Simulation summary

compound & space group & case & method & remark & result & observed \\
\hline
Ag$_2$ZnZr$_2$F$_{14}$ & C2/m, No. 12 & - & DFT-r2SCAN & - & average Bader volume per Ag atom 15.3 Å3; average Bader volume per Zn atom 8.5 Å3; average Bader volume per Zr atom 9.5 Å3; average Bader volume per F atom 15.1 Å3 & - \\
Si$_3$Ge (110) [diamond structure (100)]/TmOI (001) & - & - & r2SCAN+rVV10 with HSE06 band edges & 4f levels left out & valence-band offset (Si$_3$Ge minus TmOI) 1.59 eV; conduction-band offset (Si$_3$Ge minus TmOI) -1.60 eV & - \\
MnFe$_5$ & Cm, No. 8 & - & DFT-r2SCAN & - & Mn 3d orbital occupancy per atom 5.8; Mn 3d-band center vs. E$_F$ (occupied states) -2.38 eV; Fe 3d orbital occupancy per atom 6.7; Fe 3d-band center vs. E$_F$ (occupied states) -2.70 eV & - \\
Ag$_5$HgCl$_{12}$ & P$\bar{1}$, No. 2 & - & r2SCAN+rVV10 & - & in-plane m$_e$* 37 m_e; electron density-of-states effective mass 12 m_e; conduction-band effective DOS at room temperature 1.1e+21 cm^-3; separation between the lowest conduction band and the next one of the same spin 0.05 eV; hole mass 14 m_e; effective mass of holes within the layers 11 m_e & - \\
Zr5Pb3 on GaN(000-1) & - & - & r2SCAN with HSE06 band edges & this method failed its lab check & electron injection barrier 0.49 eV; hole injection barrier 2.67 eV & - \\
BaFeP & P4/nmm, No. 129 & - & r2SCAN+rVV10 & - & Ba 5p orbital occupancy per atom 6.0; Ba 5p-band center vs. E$_F$ (occupied states) -14.22 eV; Fe 3d orbital occupancy per atom 6.8; Fe 3d-band center vs. E$_F$ (occupied states) -2.81 eV; P 3p orbital occupancy per atom 4.3; P 3p-band center vs. E$_F$ (occupied states) -3.92 eV & - \\
Sr3AlSb3 & Cmce & - & r2SCAN+rVV10 & - & crystallographic density D$_x$ 4.56 g cm⁻³; formation energy ΔE$_{cp}$ relative to the most competing phases -25 meV/atom; cohesive energy E$_c$ 3.64 eV per atom & density 4.58 g/cm³ (theoretical density from unit cell) \\
CaZr5C3 & P1 & - & DFT-r2SCAN & the magnetic order is undecided & largest atomic magnetic moment 0.12 μB; magnetization 0.01 T; abs(P(E$_F$)) 0.00 % & - \\
CuCd2InSe4 & Cm & -1% biaxial strain in the (010) plane & SevenNet-0 (machine-learned potential) & - & softest optical mode frequency at q = 0 (negative if unstable) 30.22 cm^-1 & - \\
perovskite samarium scandate & - & - & the Hubbard-I limit (on PBEsol, with multiplets scaled to measurement) & - & f-ion valence in the Hubbard-I approximation 3; Hubbard-I excitation energy for fⁿ → fⁿ⁺¹ + valence-band hole 4.3 eV & - \\
TiRhPdIn & F$\bar{4}$3m, No. 216 & - & DFT-r2SCAN & - & D(E$_F$) 0.82 per eV per atom & - \\
Ce$_2$Co$_3$Si$_5$ & Ibam, No. 72 & - & DFT-r2SCAN & - & Ce 5d PDOS at E$_F$ (states/eV/Ce atom) 0.16; Ce 4f PDOS at E$_F$ (states/eV/Ce atom) 0.80; Co 3d PDOS at E$_F$ (states/eV/Co atom) 0.30; Si 3p PDOS at E$_F$ (states/eV/Si atom) 0.11 & - \\
ZrAu$_4$ & I4/m, No. 87 & +2% biaxial strain in the (001) plane & HSEsol+SOC & - & atomic volume 17.4 Å^3/atom & - \\
hexagonal close-packed lutetium & - & - & BLYP & - & density of states within about 0.2 eV of the Fermi energy 1.781 states/eV per atom; Fermi-surface average of v$_F$ 2.828 10⁵ m/s & - \\
SrY$_{12}$Co$_6$ & Im$\bar{3}$, No. 204 & - & DFT-r2SCAN & - & magnetic moment 0.08 μB/atom & - \\
MgPbSn$_2$Te$_4$ & Imma, No. 74 & Imma order with 46% unlike pairs & GAM & - & calculated electronic band gap 0.25 eV & - \\
LaVI$_5$O$_{16}$ & P2$_1$/c, No. 14 & - & r2SCAN+D3 & - & E$_f$ -1.06 eV per atom & - \\
La$_5$Sn$_3$C & P6$_3$/mcm, No. 193 & - & DFT-r2SCAN & has imaginary modes & largest imaginary phonon frequency -44 cm^-1; maximum phonon wavenumber 438 cm^-1 & - \\
Sr$_2$Cu$_6$Ge$_2$P$_3$ & I4/mmm, No. 139 & - & DFT-r2SCAN & - & real part of the dielectric function at 633 nm 5.0; ε″(633 nm) 11 & - \\
SrLaAgSi$_3$ & Fmmm, No. 69 & - & DFT-r2SCAN & - & unscreened Drude ħω_p 2.54 eV; minimum unscreened plasma energy over polarizations 1.96 eV; lowest plasmon energy ħω_pl 13.09 eV; solar absorptance α$_s$ (opaque) 56 %; visible transmittance T$_{vis}$ at a film thickness of 10 nm 27 %; hyperbolic bandwidth 0.00 eV & - \\
La$_8$Ga$_2$Si & P$\bar{1}$, No. 2 & - & DFT-r2SCAN & - & density of states within about 0.4 eV of the Fermi energy 0.993 states/eV per atom & - \\
K$_2$ScPuTe$_4$ & P2/m, No. 10 & - & r2SCAN+rVV10 & - & calculated electronic band gap 0.70 eV & - \\
SrCl$_2$ (111)/Te$_2$O$_5$ (10$\bar{1}$) interface & - & - & r2SCAN+rVV10 & - & work of interfacial separation 0.448 J m-2; minimum distance across the interface d$_{min}$ 2.68 Å; interfacial dipole energy 0.240 eV & - \\
Eu2Be2GeO7 & P-421m & - & DFT-r2SCAN & - & crystallographic density D$_x$ 6.17 g cm⁻³ & - \\
nickel hydrogencyanamide (NiC$_2$N$_4$H$_2$) & Pnnm, No. 58 & at 300 K & DFT-r2SCAN & - & κ-weighted median phonon speed 3.6 km s⁻¹ & - \\
K$_4$MnSc$_3$Te$_8$ & R$\bar{3}$m, No. 166 & - & r2SCAN+rVV10 & - & average Bader volume per K atom 22.1 Å3; average Bader volume per Mn atom 14.0 Å3; average Bader volume per Sc atom 11.9 Å3; average Bader volume per Te atom 45.9 Å3 & - \\
Co$_7$Cu & Fm$\bar{3}$m, No. 225 & - & PET-OMat-S (machine-learned potential) & - & E$_f$ 0.07 eV per atom & - \\
SrTiO3 & Imma & interstitial Ti & r2SCAN with HSE06 band edges & further charges may be stable; By its imaginary polar vibration the perfect crystal would distort at 0 K, and these numbers are for the undistorted form & ZPL energy for hole capture by the +3 charge state 2.64 eV; relaxation energy for hole capture in charge state +3 0.68 eV; avg. phonon energy (h⁺ capture at q = +3) 61 meV; lower limit of the Huang-Rhys parameter for hole capture at q = +3 11.3; classical barrier for nonradiative hole capture in charge state +3 1.39 eV; PL peak position for radiative hole capture by the +3 charge state 1.95 eV & - \\
C$_{14}$H$_{26}$CdN$_2$O$_{12}$ & P$\bar{1}$, No. 2 & - & r2SCAN+rVV10 & - & hole effective mass at 2° from [1$\bar{1}$$\bar{1}$] 8.9 m_e; hole effective mass at 27° from [11$\bar{1}$] 26 m_e & - \\
Sn5S2Se2Te & R3m & -0.8% biaxial strain in the (10-10) plane & MACE-MPA-0 (machine-learned potential) & doubtful: the cells may differ in a second way, such as a distortion that only some of them made, so their differences needn't come from the stated change & ΔE vs. the undeformed cell -0.511 meV/atom; half-trace of the in-plane stress tensor (compression negative) -0.263 GPa & - \\
D019 Mn3Ga & P63/mmc & dilute Sn solute & DFT-r2SCAN & it replaces Ga & enthalpy of solution at saturation 0.25 eV; volume change 8.8 Å³ per solute atom & - \\
YbMnIn$_5$ & P4/mmm, No. 123 & - & LAK & doubtful & DOS spin polarization near E$_F$ -14.47 % & - \\